According to DFT (PBEsol), rock-salt AgCl (Fm-3m, no. 225) has an average linear CTE at 300 K of 27.17 ppm/°C, a thermodynamic Grüneisen parameter γ_th at 300 K of 2.320, a C_p(300 K) of 51.46 J/(mol K) and an entropy S at T = 298.15 K of 95.14 J/(mol K). Experiment gives AgCl (Fm-3m) a linear thermal expansion coefficient of 30.1 10⁻⁶/K (300 K), a Grüneisen parameter of 2.12 (expansion), a heat capacity of 50.79 J/(mol K) (298 K) and a standard entropy of 96.25 J/(mol K) (chlorargyrite, 298 K). At the PET-OMAD-S (machine-learned potential) level, bcc Nb shows an average linear CTE at 300 K of 8.311 ppm/°C, a thermodynamic Grüneisen parameter γ_th at 300 K of 1.617, a C_p(300 K) of 24.31 J/(mol K) and an entropy S at T = 298.15 K of 37.40 J/(mol K). As measured, it has a linear thermal expansion coefficient of 7.31 10⁻⁶/K (A2 (bcc), 273 to 373 K), a Grüneisen parameter of 1.59 (bcc), a heat capacity of 24.2 J/(mol K) (273 to 373 K, mean over range) and a standard entropy of 36.4 J/(mol K) (298.15 K, evaluated compilation). At the DFT-LDA level, rock-salt PbTe (pressure: 3 GPa) shows an average linear CTE at 300 K of 11.49 ppm/°C, a thermodynamic Grüneisen parameter γ_th at 300 K of 1.624, a C_p(300 K) of 50.00 J/(mol K) and an entropy S at T = 298.15 K of 101.60 J/(mol K). In the lab, PbTe (Fm-3m) at ambient pressure shows a Grüneisen parameter of 2 (approximate value), a heat capacity of 50.5 J/(mol K) (298 K) and a standard entropy of 110 J/(mol K) (298 K). In the lab, PbTe (rock-salt, Fm-3m) at ambient pressure shows a linear thermal expansion coefficient of 20 10⁻⁶/K (300 K). At the DFT (PBEsol) level, chalcopyrite CuAlS2 shows an average linear CTE at 300 K of 6.307 ppm/°C, a thermodynamic Grüneisen parameter γ_th at 300 K of 0.853, a C_p(300 K) of 86.84 J/(mol K) and an entropy S at T = 298.15 K of 107.00 J/(mol K). At the DFT (PBEsol) level, cubic TiC shows an average linear CTE at 300 K of 5.573 ppm/°C, a thermodynamic Grüneisen parameter γ_th at 300 K of 1.568, a C_p(300 K) of 34.18 J/(mol K) and an entropy S at T = 298.15 K of 23.84 J/(mol K). As measured, it has a linear thermal expansion coefficient of 7.2 10⁻⁶/K (nominal average value), a heat capacity of 34 J/(mol K) (298 K) and a standard entropy of 24.3 J/(mol K) (B1, 298 K). According to DFT (PBEsol), body-centered cubic W has an average linear CTE at 300 K of 4.388 ppm/°C, a thermodynamic Grüneisen parameter γ_th at 300 K of 1.691, a C_p(300 K) of 24.18 J/(mol K) and an entropy S at T = 298.15 K of 33.02 J/(mol K). Experiment gives it a linear thermal expansion coefficient of 4.6 10⁻⁶/K (bcc, 300 K), a Grüneisen parameter of 1.62 (bcc), a heat capacity of 24.5 J/(mol K) (bcc, 298 K) and a standard entropy of 33.45 J/(mol K) (298 K). At the DFT (PBEsol) level, Ag (Fm-3m, no. 225) shows an average linear CTE at 300 K of 16.82 ppm/°C, a thermodynamic Grüneisen parameter γ_th at 300 K of 2.449, a C_p(300 K) of 25.34 J/(mol K) and an entropy S at T = 298.15 K of 41.30 J/(mol K). Experiment gives Ag (Fm-3m) a linear thermal expansion coefficient of 19.2 10⁻⁶/K (fcc, 273 to 373 K), a Grüneisen parameter of 2.4 (fcc, 298 K, from expansion, compressibility and heat capacity), a heat capacity of 25.2 J/(mol K) (293 K, purest) and a standard entropy of 42.6 J/(mol K) (298.15 K, evaluated compilation). At the DFT (PBEsol) level, ZrSiO4 (I41/amd) shows an average linear CTE at 300 K of 2.753 ppm/°C, a thermodynamic Grüneisen parameter γ_th at 300 K of 0.706, a C_p(300 K) of 100.98 J/(mol K) and an entropy S at T = 298.15 K of 86.34 J/(mol K). In experiments on it, the linear thermal expansion coefficient is 4.2 10⁻⁶/K (zircon, 273 to 1273 K, mean over range), the Grüneisen parameter is 0.89 (zircon, from thermal expansion, bulk modulus and specific heat, from elastic constants), the heat capacity is 98.4 J/(mol K) (zircon, 298 K) and the standard entropy is 84 J/(mol K) (zircon, 298 K). According to DFT (PBE), B1 KF has an average linear CTE at 300 K of 36.28 ppm/°C, a thermodynamic Grüneisen parameter γ_th at 300 K of 1.626, a C_p(300 K) of 50.00 J/(mol K) and an entropy S at T = 298.15 K of 68.98 J/(mol K). In the lab, KF (Fm-3m) shows a linear thermal expansion coefficient of 30 10⁻⁶/K, a Grüneisen parameter of 1.5, a heat capacity of 11.73 cal/(mol K) (298 K) and a standard entropy of 66.6 J/(mol K) (298 K). According to DFT (PBEsol), half-Heusler NbRuSb (F-43m) has an average linear CTE at 300 K of 5.875 ppm/°C, a thermodynamic Grüneisen parameter γ_th at 300 K of 1.624, a C_p(300 K) of 70.41 J/(mol K) and an entropy S at T = 298.15 K of 91.05 J/(mol K). According to PET-OMAD-S (machine-learned potential), Cu3Au-type VIr3 has an average linear CTE at 300 K of 7.210 ppm/°C, a thermodynamic Grüneisen parameter γ_th at 300 K of 2.430, a C_p(300 K) of 96.08 J/(mol K) and an entropy S at T = 298.15 K of 131.36 J/(mol K). According to PET-OMAD-S (machine-learned potential), rock-salt CsF (Fm-3m) has an average linear CTE at 300 K of 36.71 ppm/°C, a thermodynamic Grüneisen parameter γ_th at 300 K of 1.812, a C_p(300 K) of 51.54 J/(mol K) and an entropy S at T = 298.15 K of 93.94 J/(mol K). Experiment gives it a linear thermal expansion coefficient of 32 10⁻⁶/K (NaCl type), a Grüneisen parameter of 1.49 (NaCl structure, 298 K, thermal expansion data), a heat capacity of 51.1 J/(mol K) (298 K) and a standard entropy of 92.8 J/(mol K) (298 K). According to PET-OMAD-S (machine-learned potential), LiH (Fm-3m) (at 20 GPa) has an average linear CTE at 300 K of -2.806 ppm/°C, a thermodynamic Grüneisen parameter γ_th at 300 K of -0.428, a C_p(300 K) of 18.888 J/(mol K) and an entropy S at T = 298.15 K of 9.986 J/(mol K). In the lab, LiH (Fm-3m) at ambient pressure shows a linear thermal expansion coefficient of 35.22 10⁻⁶/K (298 K), a heat capacity of 27.87 J/(mol K) (298 K) and a standard entropy of 20.08 J/(mol K) (298.15 K). At the DFT (PBEsol) level, rock-salt ScSe (Fm-3m, no. 225) shows an average linear CTE at 300 K of 14.64 ppm/°C, a thermodynamic Grüneisen parameter γ_th at 300 K of 1.990, a C_p(300 K) of 49.22 J/(mol K) and an entropy S at T = 298.15 K of 69.10 J/(mol K). According to DFT (PBEsol), Sn3STe2 (P-3m1, no. 164) has an average linear CTE at 300 K of 23.33 ppm/°C, an in-plane (⊥ c) coefficient of linear thermal expansion at 300 K of 26.07 ppm/°C, a linear thermal expansivity along c at 300 K of 17.85 ppm/°C, a thermodynamic Grüneisen parameter γ_th at 300 K of 2.497, a C_p(300 K) of 154.74 J/(mol K) and an entropy S at T = 298.15 K of 289.32 J/(mol K). According to PET-OMAD-S (machine-learned potential), rock-salt YS has an average linear CTE at 300 K of 11.41 ppm/°C, a thermodynamic Grüneisen parameter γ_th at 300 K of 1.768, a C_p(300 K) of 46.42 J/(mol K) and an entropy S at T = 298.15 K of 59.54 J/(mol K). At the DFT (PBEsol) level, the Ta-Ti-Al compound TaTiAl6 (Cmmm, no. 65) shows an average linear CTE at 300 K of 9.397 ppm/°C, a thermodynamic Grüneisen parameter γ_th at 300 K of 1.506, a C_p(300 K) of 178.96 J/(mol K) and an entropy S at T = 298.15 K of 185.52 J/(mol K). According to DFT (PBEsol), the Cr-W compound Cr3W (Fm-3m, no. 225) has an average linear CTE at 300 K of 5.877 ppm/°C, a thermodynamic Grüneisen parameter γ_th at 300 K of 1.655, a C_p(300 K) of 92.20 J/(mol K) and an entropy S at T = 298.15 K of 100.88 J/(mol K). At the DFT (PBE) level, rock-salt NaCl (Fm-3m) shows an average linear CTE at 300 K of 41.71 ppm/°C, a thermodynamic Grüneisen parameter γ_th at 300 K of 1.720, a C_p(300 K) of 51.14 J/(mol K) and an entropy S at T = 298.15 K of 74.46 J/(mol K). In experiments on it, the linear thermal expansion coefficient is 39.7 10⁻⁶/K (cubic, single crystal, 298 K), the Grüneisen parameter is 1.59 (300 K), the heat capacity is 50 J/(mol K) (298 K) and the standard entropy is 72.38 J/(mol K) (298 K). At the PET-OMAD-S (machine-learned potential) level, ordered Zr0.25Ti0.75N (Pm-3m, no. 221) shows an average linear CTE at 300 K of 7.338 ppm/°C, a thermodynamic Grüneisen parameter γ_th at 300 K of 1.768, a C_p(300 K) of 38.24 J/(mol K) and an entropy S at T = 298.15 K of 33.58 J/(mol K). At the PET-OMAD-S (machine-learned potential) level, the Nb-Mo compound NbMo (Pm-3m, no. 221) shows an average linear CTE at 300 K of 6.503 ppm/°C, a thermodynamic Grüneisen parameter γ_th at 300 K of 1.647, a C_p(300 K) of 47.22 J/(mol K) and an entropy S at T = 298.15 K of 61.10 J/(mol K). According to DFT (PBEsol), ordered Sr0.25Ca0.75 (Pm-3m, no. 221) has an average linear CTE at 300 K of 20.71 ppm/°C, a thermodynamic Grüneisen parameter γ_th at 300 K of 1.030, a C_p(300 K) of 25.75 J/(mol K) and an entropy S at T = 298.15 K of 45.33 J/(mol K). At the DFT (PBEsol) level, Nb3Mo (Fm-3m) shows an average linear CTE at 300 K of 6.625 ppm/°C, a thermodynamic Grüneisen parameter γ_th at 300 K of 1.724, a C_p(300 K) of 97.72 J/(mol K) and an entropy S at T = 298.15 K of 127.36 J/(mol K). According to DFT (PBEsol), rutile HfO2 (P42/mnm, no. 136) has an average linear CTE at 300 K of 2.447 ppm/°C, a thermodynamic Grüneisen parameter γ_th at 300 K of 0.640, a C_p(300 K) of 57.81 J/(mol K) and an entropy S at T = 298.15 K of 60.90 J/(mol K). As measured, HfO2 (P21/c) has a heat capacity of 60.3 J/(mol K) (298.15 K, evaluated compilation). As measured, HfO2 (monoclinic, P21/c) has a linear thermal expansion coefficient of 5.8 10⁻⁶/K (ceramic, mean up to the upper temperature) and a standard entropy of 59.4 J/(mol K) (298 K).